orthorhombic Sb2Se3 (Pnma): calculated and measured properties

### Direct gap
| source | value | notes |
|---|---|---|
| r²SCAN | 1.19 eV | calculated |
| RS-DDH | 1.28 eV | calculated |
| GGA-PBE | 0.80 eV | calculated |
| HSE06, on the r2SCAN+rVV10 structure | 1.44 eV | calculated |
| r2SCAN-L | 1.14 eV | calculated |
| QSGW, on the r2SCAN+rVV10 structure | 1.64 eV | calculated |
| mBJ, on the r2SCAN+rVV10 structure | 1.30 eV | calculated |
| G₀W₀@r2SCAN, on the r2SCAN+rVV10 structure | 1.49 eV | calculated |
| GW (G₀W₀@HSE06) | 1.49 eV | calculated |
| PBE0 | 2.14 eV | calculated |
| PBE+D3(BJ) | 0.81 eV | calculated |
| vdW-DF3-opt2 | 0.79 eV | calculated |
| HSEsol | 1.40 eV | calculated |
| r2SCAN0, on the r2SCAN+rVV10 structure | 2.13 eV | calculated |
| measured | 1.22 eV | smallest direct gap |

### Density
| source | value | notes |
|---|---|---|
| r2SCAN+rVV10 | 5.74 g/cm³ | calculated |
| GGA-PBE | 5.33 g/cm³ | calculated |
| r2SCAN+D3(BJ) | 5.783 g/cm³ | calculated |
| rev-vdW-DF2 | 5.827 g/cm³ | calculated |
| HSE06+D3 | 5.782 g/cm³ | calculated |
| r2SCAN+D4 | 5.67 g/cm³ | calculated |
| rVV10 | 5.529 g/cm³ | calculated |
| r²SCAN | 5.44 g/cm³ | calculated |
| measured | 5.81 g/cm³ | 300 K |

### Bulk modulus
| source | value | notes |
|---|---|---|
| r2SCAN+rVV10 | 26 GPa | calculated |
| r2SCAN+D4 | 24 GPa | calculated |
| r²SCAN | 19 GPa | calculated |
| measured | 30 GPa | powder, pressure-volume equation of state |
| measured | 32.7 GPa | powder, pressure-volume equation of state |

### Heat capacity at 300 K
| source | value | notes |
|---|---|---|
| r2SCAN+rVV10 | 122 J/(K mol Sb2Se3) | calculated |
| measured | 127 J/(mol K) | heat capacity, 298 K |

### Highest zone-center phonon (calculated without LO-TO splitting)
| source | value | notes |
|---|---|---|
| r2SCAN+D3(BJ) | 231.5 cm⁻¹ | calculated |
| r2SCAN+D3 | 232 cm⁻¹ | calculated |
| PBE0 | 246 cm⁻¹ | calculated |
| LDA | 215.3 cm⁻¹ | calculated |
| PET-MAD, harmonic, on a structure that the potential relaxed and DFT didn't | 222 cm⁻¹ | calculated |
| GGA-PBEsol | 215 cm⁻¹ | calculated |
| GGA-PBE | 220 cm⁻¹ | calculated |
| r2SCANh | 242 cm⁻¹ | calculated |
| optB88-vdW | 211 cm⁻¹ | calculated |
| HSE | 243 cm⁻¹ | calculated |
| PET-OMat, harmonic, on a structure that the potential relaxed and DFT didn't | 222 cm⁻¹ | calculated |
| OFR2 | 225 cm⁻¹ | calculated |
| r2SCAN+rVV10 | 230 cm⁻¹ | calculated |
| r²SCAN | 234 cm⁻¹ | calculated |
| measured | 213.3 cm⁻¹ | orthorhombic Pbnm, single crystal, Raman spectroscopy |
| measured | 213 cm⁻¹ | at 300 K, by Raman spectroscopy, on a single crystal |

### Electronic dielectric constant
| source | value | notes |
|---|---|---|
| LDA | 23.7 | calculated |
| GGA-PBEsol | 21.4 | calculated |
| r2SCAN and r2SCAN+rVV10 | 10.1 | calculated |
| r2SCAN+rVV10 and r2SCAN | 14.95 | calculated |
| r2SCAN+rVV10 shifted to the HSE06 gap | 10.3 | calculated |
| r2SCAN, on the r2SCAN+rVV10 structure | 15 | calculated |
| revPBE+D3 | 23.5 | calculated |
| PBE+D3 | 21.5 | calculated |
| r2SCAN+rVV10 with independent particles and r2SCAN+rVV10's gap, on the r2SCAN+rVV10 structure | 16.6 | calculated |
| r²SCAN | 14.94 | calculated |
| GGA-PBE | 15.5 | calculated |
| r2SCAN+rVV10 with independent particles and HSE06's gap, on the r2SCAN+rVV10 structure | 15.2 | calculated |
| r2SCAN+rVV10 with independent particles and G0W0's gap, on the r2SCAN+rVV10 structure | 14.9 | calculated |
| r2SCAN+D3 | 15 | calculated |
| measured | 15.1 | Sb2S3 type, single crystal, along c, 90 K, infrared reflectivity |
| measured | 13.7 | along a, 300 K, infrared reflectance |
| measured | 14.5 | Sb2S3 type, single crystal, in the basal plane, 90 K, infrared reflectivity |